Calculated properties

Calculations on VWO4 (I41md) with GW (G₀W₀@HSE06) yield a calculated band gap of 1.3 eV.

Calculations on NaRaYB2O6 (R-3) with r2SCAN + SOC yield a valence spin splitting of 0.00 meV, a valence spin splitting coefficient α of 0.00 eV Å, a conduction spin splitting of 0.00 meV and a conduction spin splitting coefficient α of 0.00 eV Å.

Calculations on PdCo2IrSi4 (Pmmm) with PBEsol yield a formation energy of -0.4 eV/atom.

Calculations on VZn2Al (P4/mmm) with r2SCAN (remark: without LO-TO splitting) yield a highest zone-center phonon of 348 cm-1.

With r2SCAN, we obtain for HfNb (P4/nmm) a calculated band gap of 0.0 eV. In experiments on HfNb (phase not stated), the band gap is 0 eV (a metal, no gap).

With r2SCAN with HSE06 band edges, we obtain for Pd3Nb2Se8 (Pbam) (remark: only lower bounds) a p type limit above valence band of -0.52 eV and a n type limit below conduction band of -0.87 eV.

Calculations on Ba(Hf)–Lu(Hf) in monoclinic hafnium oxide with r2SCAN yield a metastable transition level above valence band (-2/-3) of 1.25 eV.

Calculations on AlCdCe3S7 (P63) (calculated at 300 K) with r2SCAN yield a frequency below which heat is carried (50%) of 33 cm-1 and a frequency below which heat is carried (90%) of 81 cm-1.

With r2SCAN, we obtain for NbLu2LiO6 (R3) a lowest optical phonon at the zone centre (negative if imaginary) of 111.6 cm⁻¹, a mean electronic relative permittivity of 4.022, a long-wavelength refractive index (mean over directions) of 2.006 and a birefringence (extraordinary less ordinary index) of -0.063.

Calculations on zirconium monosulfide (ZrS) (Cmcm) with r2SCAN+SOC yield a volume of 18 Å³/atom. When ZrS (P4/nmm) is measured, the volume is 19.88 Å³/atom (diffraction).

Calculations on 1T-manganese diselenide (P-3m1) with HSE06 yield a calculated band gap of 0.0 eV.

With HLE16, we obtain for LiBa2CuP2 (P-6m2) a mean electronic relative permittivity of 7.792 and a long-wavelength refractive index (mean over directions) of 2.791.

With r2SCAN+rVV10, we obtain for NbCuK2S4 (Fddd) an elastic constant (C11) of 93.5 GPa, an elastic constant (C12) of 14.4 GPa, an elastic constant (C13) of 13.8 GPa, an elastic constant (C22) of 34.9 GPa, an elastic constant (C23) of 10.9 GPa and an elastic constant (C33) of 37.9 GPa.

Calculations on HfCo2Cu (P4/mmm) with BEEF-vdW yield a lowest optical phonon at the zone centre (negative if imaginary) of 138.5 cm⁻¹.

Calculations on the (20-21) surface of Ti3Ru3As2P (P-62m) with r2SCAN+rVV10 yield a surface energy of 1.9 J/m2.

With r2SCAN, we obtain for Au3AgSi (Amm2) a permittivity at 633 nm (ε1) of -13 and a permittivity at 633 nm (ε2) of 19.

Calculations on Sc2SbTe (R3m) with r2SCAN+rVV10 yield a resistivity times mean free path along worst axis of 46.7 ×10⁻¹⁶ Ω m².

Calculations on dicobalt boride (Co2B) (I4/mcm) (under biaxial strain of -1.2% in the (001) plane) with LDA yield a volume of 8 Å³/atom. Measurements on unstrained Co2B (I4/mcm) find a volume of 8.85 Å³/atom (diffraction).

Calculations on Sr3GeO5 (P4/ncc) (at 300 K) with r2SCAN yield a frequency below which heat is carried in 100 nm grains (50%) of 64 cm-1 and a frequency below which heat is carried in 100 nm grains (90%) of 170 cm-1.

Calculations on PuPmBr5 (P21/m) with r2SCAN+rVV10 yield an electron effective mass of 2.20 m_e.

With r2SCAN+rVV10, we obtain for Na2Mg(SO3)2·2H2O (P-1) a quadrupole coupling size (Mg) of 1.39 MHz, a highest NQR line (Mg) of 0.379 MHz, a field gradient Vzz (S) of -20.7 ×10²¹ V/m², a field gradient's asymmetry (S) of 0.01, a quadrupole coupling size (S) of 34.8 MHz and a highest NQR line (S) of 17.4 MHz.

With r2SCAN + SOC, we obtain for Sn3Mg2O8 (C2/m) a valence spin splitting of 0.00 meV, a valence spin splitting coefficient α of 0.00 eV Å, a conduction spin splitting of 0.00 meV and a conduction spin splitting coefficient α of 0.00 eV Å.

With r2SCAN, we obtain for AgRhAsO6 (P-31c) a states at the Fermi level per eV per atom of its element (Ag 4d) of 0.85, a states at the Fermi level per eV per atom of its element (Rh 4d) of 1.14, a states at the Fermi level per eV per atom of its element (As 4s) of 0.021, a states at the Fermi level per eV per atom of its element (As 4p) of 0.037 and a states at the Fermi level per eV per atom of its element (O 2p) of 0.36.

Calculations on Bi4Mg4Ca3BaH4 (I4mm) with r2SCAN yield a hole mass (harmonic mean over directions) of 0.285 m_e, a shear modulus (Hill average) of 23.09 GPa, a Young's modulus (Hill average) of 57.25 GPa, an elastic constant C11 of 69.40 GPa and an elastic constant C12 of 28.05 GPa.

With r2SCAN+rVV10, we obtain for a-S50As40Se10 (remark: a learned potential made the glass) a density of 3.35 g/cm³.

With AM05, we obtain for Ni6PdW (P4/mmm) a density of states within about 0.2 eV of the Fermi level of 0.856 states/eV per atom.

With r2SCAN+rVV10, we obtain for InTlNa2Se4 (I-4) a hydrostatic bulk modulus of 16.0 GPa.

Calculations on zinc thiogallate (ZnGa2S4) (P-42m) with r2SCAN yield a formation energy of -0.9 eV/atom.

With PBEsol+D3(BJ), we obtain for KAlSnO4 (I-4) (remark: doubtful) a hole mass (harmonic mean over directions) of 3.855 m_e.

With r2SCAN+rVV10, we obtain for CrSiS3 (P-31m) a free path beyond which half of the heat is carried at 300 K by the Boltzmann equation in r2SCAN of 132.2 nm and a share of the heat-carrying phonons' scattering that is by four-phonon collisions at 300 K by the Boltzmann equation in r2SCAN of 4.2 %.

With PBEsol, we obtain for ZrBa2GeO6 (Fm-3m) (in the Ba2ZrSnO6 lattice) a mean distance to the nearest neighbour of 2.202 Å and a mean distance from the Ge site to its 6 nearest neighbours of 2.000 Å.

With r2SCAN, we obtain for SrRuRhSb2 (I-4m2) a mean interband ε2 from 800 to 2500 nm of 23.